Simulation summary

r2SCAN+rVV10 shifted to the HSE06 gap run on KAu2AsS4 in I222 finished: calculated absorption onset energy minus bandgap = 0.68 eV, photon energy at which the direct absorption coefficient reaches 10 μm⁻¹ = 2.81 eV, direct contribution to the absorption coefficient at 589 nm = 0.48 per μm, limiting efficiency of a 0.5-micrometre-thick solar cell based on the direct absorption spectrum = 15.2 %
r2SCAN+rVV10 run on BaAg2AsTe4 in I222 finished: λ at the reflectance dip = 490 nm, dip reflectivity R_dip = 28 %
r2SCAN+rVV10 run on K4Pa3PuTe8 in R-3m, #166 finished: Pa spin moment magnitude (with SOC) = 1.34 Bohr magnetons, Pu spin moment magnitude (with SOC) = 5.04 Bohr magnetons, total spin moment M_spin with spin–orbit coupling (SOC) = 10.62 μB per formula unit
r2SCAN+U run on Cu2RhF6 in Pnnm, #58 finished: calculated band-gap energy = 0.0 eV
r²SCAN run on TaNi6Sn in P4/mmm, #123 finished: product of resistivity and electron mean free path along the least favourable axis = 25.0 ×10⁻¹⁶ Ω m²
GGA-PBEsol run on SbTeSe4 in P2/m finished: ΔH_f = -0.1 eV/atom
r2SCAN+rVV10 run on EuCd2Sb2 in P-3m1, #164 finished: europium 5d density of states at the Fermi energy per eV per europium atom = 0.037, europium 4f density of states at the Fermi energy per eV per europium atom = 0.12, cadmium 4d density of states at the Fermi energy per eV per cadmium atom = 0.001, antimony 5s density of states at the Fermi energy per eV per antimony atom = 0.006, antimony 5p density of states at the Fermi energy per eV per antimony atom = 0.038
DD-RSH-CAM run on anosovite-type Ta3N5, nickel substituting for tantalum (NiTa), 8f site, fractional coordinates 0, 0.13, 0.56 finished: 300 K emission peak width (FWHM) for capture of a CBM electron by the -2 charge state = 0.54 eV
r2SCAN+rVV10 run on CaLaCuSe3 in Cmcm finished: Bader partial charge averaged over Ca sites = 1.53 e, Bader partial charge averaged over La sites = 1.80 e, Bader partial charge averaged over Cu sites = 0.26 e, Bader partial charge averaged over Se sites = -1.20 e
WC run on Pd2InGa in P4/mmm, #123 finished: volume = 16 Å³ per atom
r2SCAN+rVV10 with HSE06 band edges run on cubic CdTe(110)/monoclinic Lu2Si2O7(010) heterojunction finished: valence band offset of CdTe with respect to Lu2Si2O7 = 2.97 eV, conduction band offset of CdTe with respect to Lu2Si2O7 = -2.46 eV
r2SCAN shifted to the HSE06 gap run on LiPaVS4 in Imma finished: refractive index n along [100] at λ = 589 nm = 3.02, refractive index n_b at 589 nm = 3.13, refractive index at 589 nm for light polarized along c = 3.42
r2SCAN + SOC run on C18H13BrN2O in P-1 finished: energy separation of the spin-split valence bands = 0.00 meV, spin-splitting parameter α of the valence band = 0.00 eV Å, conduction-band spin splitting = 0.00 meV, k-linear conduction-band spin-splitting coefficient = 0.00 eV Å
r2SCAN+U+rVV10 run on CuAmBr6 in C2/m, #12 finished: calculated band gap of the insulating spin channel = 3.03 eV
r2SCAN+rVV10 run on VS3 in P-1 finished: total magnetic moment per atom = 0.0 Bohr magnetons per atom
HSE06 run on RhTeCl in C2/m, #12 finished: calculated band-gap energy = 1.7 eV [lab value: band gap = 0.7 eV (295 K, transmission EELS excitation onset)]
r²SCAN run on Ag5AuF4 in Cm, #8 finished: band center of the strongest IR absorption = 199 cm⁻¹, maximum IR mode intensity = 332 km/mol, ΣI_IR = 2069 km/mol, highest polar LO phonon frequency = 344 cm⁻¹
r2SCAN+U+rVV10 run on RbInVBr6 in P-31c, #163 finished: total magnetic moment per atom = 0.0 Bohr magnetons per atom
r2SCAN+U run on Ra2YPuO6 in Fm-3m, #225 finished: Pu spin moment magnitude (with SOC) = 2.59 Bohr magnetons
r²SCAN run on K2AuLiS2 in C2/m, #12 finished: volume = 29 Å³ per atom
r²SCAN run on Ca2Rh5Si4 in Fmmm, #69 finished: V_zz at the Ca nucleus = 1.67 ×10²¹ V/m², EFG asymmetry parameter η at the Ca site = 0.73, Ca quadrupolar coupling constant C_Q (absolute value) = 1.64 MHz, highest zero-field quadrupole resonance frequency of the Ca nuclei = 0.333 MHz, V_zz at the Si nucleus = -4.46 ×10²¹ V/m², EFG asymmetry parameter η at the Si site = 0.81
r2SCAN with HSE06 band edges run on BiMg2O2(PO4) in Pnma, #62, nitrogen substituting for oxygen (NO), 4c site (0.26, 0.25, 0.31) finished: number of unpaired electrons in the +1 charge state = 2, number of unpaired electrons in the 0 charge state = 1, number of unpaired electrons in the -1 charge state = 0.00
r2SCAN+rVV10 run on Sr2SnTe2S2 in P21/m, #11 finished: calculated band-gap energy = 0.6 eV
r2SCAN+U run on Na2CoU2(C2O4)6·4H2O in P-1, #2 finished: magnetization = 0.14 T